Simulation summary

Task: estimate the HSE06+BSE result for RbTaF6 (space group Fm-3m, no. 225).
Answer: binding energy of the lowest direct exciton 4.927 eV, energy of the lowest bright exciton 4.483 eV and refractive index at 589 nm with excitons 1.394

Task: estimate the HSE06+BSE result for Mg2AlBiO6 (space group R3).
Answer: binding energy of the lowest direct exciton 0.523 eV and energy of the lowest bright exciton 2.479 eV

Q: What does HSE06+BSE give for KLi2F3 (space group Immm, no. 71)?
A: The binding energy of the lowest direct exciton is 1.730 eV, the energy of the lowest bright exciton is 7.782 eV and the refractive index at 589 nm with excitons is 1.476.

Q: What does HSE06+BSE give for SnC2O4 (space group C2/c, no. 15)?
A: The binding energy of the lowest direct exciton is 1.578 eV and the energy of the lowest bright exciton is 2.873 eV.

Task: estimate the HSE06+BSE result for NaGaSnO4 (space group I-4).
Answer: binding energy of the lowest direct exciton 0.727 eV, energy of the lowest bright exciton 3.325 eV and refractive index at 589 nm with excitons 1.899

Q: What does HSE06+BSE give for MgSnSi2O7 (space group C2, no. 5)?
A: The binding energy of the lowest direct exciton is 0.673 eV, the energy of the lowest bright exciton is 4.832 eV, the reflectance at 589 nm is 8.458 % and the refractive index at 589 nm is 1.820.

Task: estimate the G0W0+BSE result for vacancy-ordered double perovskite Rb2SnCl6 (space group Fm-3m, no. 225).
Answer: binding energy of the lowest direct exciton 1.362 eV and refractive index at 589 nm with excitons 1.698
In the lab, it shows a refractive index of 1.665 (powder, at 589 nm, grain immersion in white light).

Q: What does HSE06+BSE give for CS2 (space group Pbcn, no. 60) (pressurized to 2 GPa)?
A: The binding energy of the lowest direct exciton is 1.552 eV.